Task: estimate the r2SCAN result for Ca₄PtGa (space group C2/c).
Answer: unscreened plasma frequency 2.38 eV, rms band velocity at the Fermi level 3.16 ×10⁵ m/s, λ × ρ0 30.1 ×10⁻¹⁶ Ω m², lowest free-carrier plasma energy 2.24 eV, maximum Drude plasma frequency 2.64 eV and electrical resistivity times electron mean free path (ρ·λ) for transport along the best axis 26.6 ×10⁻¹⁶ Ω m²

Q: What does r2SCAN give for a (100) slab of Sc₂PdCu₂ (space group P4/mbm) (13.7 Å thick)?
A: The work function φ is 3.1 eV.

Q: What does rev-vdW-DF2 give for Hf₂TiSnTe₆S₂ (space group P2/m)?
A: The atomic volume is 29 A^3/atom.

Q: What does r2SCAN+U+rVV10 give for NaCrCl4 (space group C2/c)?
A: The electron effective mass along [101] is 8.7 m0, the electron effective mass at 11° from [10−1] is 9.4 m0 and the electron mass parallel to the b-axis is 38 m0.

Q: What does r2SCAN give for MoNi₆Cu (space group P4/mmm)?
A: The log-log slope of magnetic moment versus volume is 2.38 and the bulk modulus (K) is 229 GPa.

Task: estimate the r2SCAN result for NiPd2Si3 (space group Pnma).
Answer: atomic volume 14 A^3/atom

Task: estimate the r2SCAN result for KBaPO₄ (space group Pnma).
Answer: elastic stiffness constant C11 88.6 GPa, elastic stiffness constant C12 43.1 GPa, elastic stiffness constant C13 44.6 GPa, elastic stiffness constant C22 108 GPa, elastic stiffness constant C23 38.4 GPa and elastic stiffness constant C33 102 GPa

In the lab, Cs2AgBiBr6 (Fm-3m) shows a band gap of 2.02 eV.
Task: estimate the HSE06 result for Cs2AgBiBr6 (space group Fm-3m).
Answer: theoretical energy band gap 2.2 eV

Task: estimate the r2SCAN+U+rVV10 result for C4H16Mn2N2O14P2 (space group P21/c).
Answer: elastic stiffness constant C44 19.4 GPa, elastic stiffness constant C55 15.0 GPa, elastic stiffness constant C66 18.1 GPa, elastic stiffness constant C15 2.5 GPa, elastic stiffness constant C25 1.0 GPa and elastic stiffness constant C35 8.0 GPa

Q: What does PBEsol give for a (001) slab of Ag₃Al (space group C2/c) (7.0 Å thick)?
A: The γ_surf is 1.0 J m-2.

Q: What does r2SCAN give for a small electron polaron in GeIrSe (space group P2₁) (remark: no self-trapped carrier was found)?
A: The energy gain of the trapped state over the delocalized state is 0.00 eV.

Task: estimate the r2SCAN result for CaNi4Ga4 (space group P42/nmc).
Answer: interband contribution to ε2 at 3 eV 11 and interband contribution to ε2 at 5 eV 7.5

Task: estimate the r2SCAN with HSE06 band edges result for Li on Mg's site in Mg4ZrN4 (space group P-1) (site 2i at 0.24 1.0 0.08) (remark: further charges may be stable).
Answer: charge-state transition level (0/-) referenced to the VBM 0.70 eV and charge-state transition level (0/-) under the CBM 1.71 eV

Q: What does MACE-MPA-0 (machine-learned potential) give for Zr₂VAuN (space group P4/mmm)?
A: The softest optical mode frequency at q = 0 (negative if unstable) is 73.52 cm⁻¹.

Task: estimate the r2SCAN result for HgP2 (space group C2/m).
Answer: density of states within about 0.2 eV of the Fermi energy 0.350 states/eV per atom and average electron speed at the Fermi level 7.926 10⁵ m/s

Task: estimate the r2SCAN with HSE06 band edges result for C on As's site in Ca3AsN (space group Pnma) (in the growth that favours it most).
Answer: defect formation energy with EF halfway between the VBM and CBM 2.42 eV

Q: What does PBEsol give for CoPt₄ (space group I4/m)?
A: The heat of formation is 0.0 eV/atom.

Task: estimate the r2SCAN+rVV10 result for C₁₀H₈Cl₂F₄Hg₂O₂ (space group P-1).
Answer: O 2p PDOS per atom integrated over occupied states 4.5, occupied O 2p band center relative to the valence band maximum -3.71 eV, Cl 3p PDOS per atom integrated over occupied states 5.6, occupied Cl 3p band center relative to the valence band maximum -1.59 eV, F 2p PDOS per atom integrated over occupied states 5.2 and occupied F 2p band center relative to the valence band maximum -5.81 eV

Q: What does r2SCAN give for LaPtAlO₆ (space group P312) (temperature: 600 K)?
A: The median heat-carrier MFP is 7.1 nm, the thermal-conductivity-weighted median phonon group velocity is 2.5 km/s and the median phonon scattering time for heat-carrying modes is 3.0 ps.

Task: estimate the r2SCAN+rVV10 result for CuTeBr (space group P2₁/c).
Answer: mean atoms-in-molecules (AIM) basin volume for Cu 13.4 Å³, mean atoms-in-molecules (AIM) basin volume for Te 32.6 Å³ and mean atoms-in-molecules (AIM) basin volume for Br 34.1 Å³

Task: estimate the r2SCAN+rVV10 result for the (10-1) surface of TiSe3 (space group P21/m) (ending in Se over 2 Se, from the bulk band edges).
Answer: E_vac − E_VBM 4.9 eV

Q: What does PBEsol give for MoRu₇ (space group Fmm2)?
A: The density of states within about 0.2 eV of the Fermi energy is 0.761 states/eV per atom, the GH is 207.1 GPa, the E_VRH is 516.0 GPa, the isotropic Poisson ratio (VRH) is 0.246, the speed of sound (longitudinal, polycrystalline) is 7.062 km/s and the polycrystalline transverse sound velocity is 4.101 km/s.

Q: What does MACE-MPA-0 (machine-learned potential) give for a neutral C interstitial in TaTi₃C₄ (space group Cmmm) (32-atom cell, μi = μi(pure element))?
A: The defect formation energy is 3.8 eV.

Q: What does r2SCAN give for Sc2V4Fe3C3 (space group C2/c)?
A: The (ρλ)_max (worst transport axis) is 55.6 ×10⁻¹⁶ Ω m².